Laboratory data

SmBa2Cu3O6 (tetragonal, P4/mmm, Z = 1, after reduction and catalytic use, oxygen content estimated from cell, X-ray diffraction) | experimental | cell volume V 178.5 Å³
SiO2 (C2/c, 36 atoms per cell, 298 K, diffraction) | experimental | cell volume V 456.1 Å³
MnB2W2 (P4/mbm, Z = 2, diffraction) | experimental | cell volume V 105.8 Å³
HfV2 (MgCu2 type, Fd-3m, 24 atoms per cell) | experimental | cell volume V 404.7 Å³
SnO2 (P42/mnm, 6 atoms per cell, diffraction) | experimental | cell volume V 71.81 Å³
LiNbO3 (hexagonal, R3c, hexagonal axes, 30 atoms per cell, single crystal) | experimental | cell volume V 318.4 Å³
KZnBe3F9 (P-6c2, 28 atoms per cell) | experimental | cell volume V 361.2 Å³
RhSc (CsCl type, Pm-3m, 2 atoms per cell) | experimental | cell volume V 32.95 Å³